r2SCAN gives langasite-type strontium niobium gallium silicate a highest thickness-shear piezoelectric coupling K² of 3.3 %, a maximum e_31,f of a clamped film of 0.58 C/m² and a (e_31,f²/ε)_max of 3.1 GPa.

LDA+U gives LiMgFeO3 in Imm2 (uniaxial [001] strain of +1.5%, laterally clamped) a magnetic moment of 0.00 μ_B/atom.

r2SCAN predicts that MgAg7In4 in P-1 has an average Bader charge of Mg of 1.53 e, an average Bader charge of Ag of -0.31 e and an average Bader charge of In of 0.16 e.

PBEsol gives ordered Ge0.75Si0.25 in P-6m2 (remark: doubtful) a c-axis phonon thermal conductivity κ_ph at T = 300 K of 26.94 W m⁻¹ K⁻¹.

r2SCAN with HSE06 band edges gives Se on Si's site in Mg2SiSe4 in Pnma (in the growth that favours it most) a formation energy for E_F in the middle of the band gap of 1.78 eV.

r2SCAN+U predicts that KLiMn(CO3)(PO4) in P21 has an electric field gradient V_zz at K of -1.57 ×10²¹ V/m², an asymmetry parameter of the electric field gradient at K of 0.54, an absolute value of the nuclear quadrupole coupling constant of potassium of 2.28 MHz, a highest K NQR frequency of 1.20 MHz, an electric field gradient V_zz at Li of 0.162 ×10²¹ V/m² and an asymmetry parameter of the electric field gradient at Li of 0.54.

PBEsol predicts that lithium strontium hydride in Pm-3m (in the unit cell of LiBaH3) (remark: without LO-TO splitting) has an ω_max(Γ) of 945 1/cm.

r2SCAN+rVV10 gives Na2DySbTe4 in P2/m an energy spacing of the two uppermost valence bands of 0.83 eV.

rev-vdW-DF2 gives moncheite (platinum ditelluride) a ΔE_f of -0.38 eV/atom. In experiments on it, the formation enthalpy is -81 kJ/mol (powder, 298.15 K, calorimetry).

HSE06+SOC gives n-type carriers in LiLa4CuO8 in Cmmm a max. power factor/τ (T = 300 K) of 9.4 ×10¹⁰ W/(m K² s), a max. power factor/τ (T = 600 K) of 18 ×10¹⁰ W/(m K² s) and a max. power factor/τ (T = 900 K) of 25 ×10¹⁰ W/(m K² s).

r2SCAN predicts that Sr2AlSbO5 in P21/c has a theoretical density of 4.69 g/cm³, a signed distance to the hull of all other phases (positive above) of 79 meV/atom and a cohesive energy (E_coh) of 5.37 eV/atom.

r2SCAN with HSE06 band edges predicts that O substituting for N (O(N)) in SrSiN2 in P21/c (on the 4e position, fractional coordinates 0.29, 0.09, 0.92) has a zero-phonon line (ZPL) for hole capture at q = -1 of 3.00 eV, an E_rel (h⁺ capture at q = -1) of 0.99 eV, an average phonon energy ⟨ħω⟩ for hole trapping at a defect of charge -1 of 72 meV, a lower bound on the Huang–Rhys factor S for hole capture in charge state -1 of 13.7, a ΔE_b (classical, nonradiative hole capture, q = -1) of 1.02 eV and a photoluminescence peak energy for radiative recombination of a valence-band hole with the defect in charge state -1 of 2.01 eV.

HSE06 gives germanium(IV) sulfide in I-42d a theoretical smallest direct gap of 3.88 eV, a theoretical energy gap including spin-orbit interaction of 3.78 eV, a theoretical density of 3.07 g/cm³ and a signed distance to the hull of all other phases (positive above) of 29 meV/atom. As measured, GeS2 (amorphous) has an optical gap of 3.2 eV (298 K, approximate). As measured, GeS2 (orthorhombic, Fdd2) has a density of 3.01 g/cm³ (298 K).

r2SCAN+rVV10 gives CsCl-type TbZn(110) deposited on trigonal germanium dioxide (10-11) a minimum atom–atom distance between film and substrate of 2.24 Å and an interface dipole Δ of -0.595 eV.

r2SCAN gives BaMn3As3 in P63/m a mean Bader atomic volume of barium of 27.5 Å³, a mean Bader atomic volume of manganese of 12.7 Å³ and a mean Bader atomic volume of arsenic of 29.7 Å³.

r2SCAN gives Na2Ag3Zn in R-3m an unscreened plasma energy of the conduction electrons of 4.74 eV, a minimum unscreened plasma energy over polarizations of 4.55 eV, a lowest plasmon energy ħω_pl of 8.00 eV, a negative of the ratio of the real to the imaginary part of the permittivity at 633 nm of 2.3, a solar absorptance of an opaque sample of 18 % and a visible transmittance T_vis at a film thickness of 10 nm of 40 %.

HSE06+D3 predicts that hafnium triselenide in P21/m ([100] axis strained uniaxially by +2%) has a theoretical E_g (direct) of 1.340 eV, an E(ε) − E(0) of 2.670 meV/atom and a uniaxial normal stress (compression negative) of 1.790 GPa.

r2SCAN gives Pd4Cu3Bi in P4/mmm a K_0 of 150 GPa.

r2SCAN predicts that Hf3Rh2Al3 in P-62m has an interband part of Im ε(ω) at a photon energy of 3 eV of 14 and an interband part of Im ε(ω) at a photon energy of 5 eV of 11.

r2SCAN predicts that FrLiCmO3 in Cmcm has a mean atomic volume of 17.8 Å3/atom.

r2SCAN+rVV10 gives RbK3Tl4Cl8 in R-3m a theoretical energy gap including spin-orbit interaction of 3.67 eV.

r2SCAN predicts that LaAg2GaGe in P4/nmm has an absolute value of the nuclear quadrupole coupling constant of gallium of 22.4 MHz, a highest Ga NQR frequency of 11.2 MHz, an electric field gradient V_zz at Ge of 4.42 ×10²¹ V/m², an asymmetry parameter of the electric field gradient at Ge of 0.00, an absolute value of the nuclear quadrupole coupling constant of germanium of 21.0 MHz and a highest Ge NQR frequency of 3.49 MHz.

r2SCAN+rVV10 gives C7H5KOS in C2/c an E_hull of 159 meV/atom, a cohesive energy (E_coh) of 5.11 eV/atom and a theoretical density of 1.64 g/cm³.

r2SCAN predicts that Y2RhCuGa4 in Amm2 has a theoretical E_gap of 0.00 eV.

r2SCAN+rVV10 predicts that β-Ta2N(10-10) deposited on orthorhombic ScAlN2(010) [wurtzite (10-10)] has a minimum atom–atom distance between film and substrate of 2.03 Å and an interface dipole Δ of 2.00 eV.

r2SCAN gives Sc3MgRh2 in P4/mmm a color coordinate L* of 73, an a* value of 4, a b* coordinate in CIELAB colour space of 13 and a CIELAB chroma of 13.

r2SCAN gives Ba3Lu2O7 in I4/mmm a visible transmittance T_vis at a film thickness of 10 nm of 94 %, a spectral width of the indefinite-permittivity range of 0.03 eV and an average imaginary part of the interband relative permittivity (800–2500 nm) of 9.2.

r2SCAN+rVV10 predicts that BaZnOTe in P63mc (absolute temperature 300 K) has a cubic-to-harmonic force ratio in percent at classical thermal displacements of 23, a 100 × τ_4ph⁻¹/τ_total⁻¹ for heat-carrying modes of 9 and a 100 × κ_C/(κ_P + κ_C) of 1.

r2SCAN gives body-centered cubic potassium metal a resistivity temperature coefficient α at 300 K of 0.34 % per K, a resistivity ρ at T = 77 K of 0.79 μΩ-cm, a ρ_wire (8 nm, 300 K, best of three axes) of 31 μΩ-cm, a current-weighted carrier mean free path ℓ (300 K) of 67 nm, a Drude momentum relaxation time at 300 K of 79 fs and a κ_e (Wiedemann–Franz, 300 K) of 210 W m⁻¹ K⁻¹.

r2SCAN+rVV10 gives CaLaPS in R3m a normalized first moment of the occupied S 3p projected density of states about the VBM of -2.57 eV.

r2SCAN predicts that Ag3Au2Zn in Cmmm has an elastic stiffness constant C11 of 139 GPa, an elastic stiffness constant C12 of 121 GPa, an elastic stiffness constant C13 of 105 GPa, an elastic stiffness constant C22 of 141 GPa, an elastic stiffness constant C23 of 101 GPa and an elastic stiffness constant C33 of 147 GPa.

r2SCAN gives SrLaPt2 in P21/m an electric field gradient V_zz at Sr of -2.51 ×10²¹ V/m², an asymmetry parameter of the electric field gradient at Sr of 0.46, an absolute value of the nuclear quadrupole coupling constant of strontium of 18.5 MHz, a highest Sr NQR frequency of 3.03 MHz and an electric field gradient V_zz at La of 1.17 ×10²¹ V/m².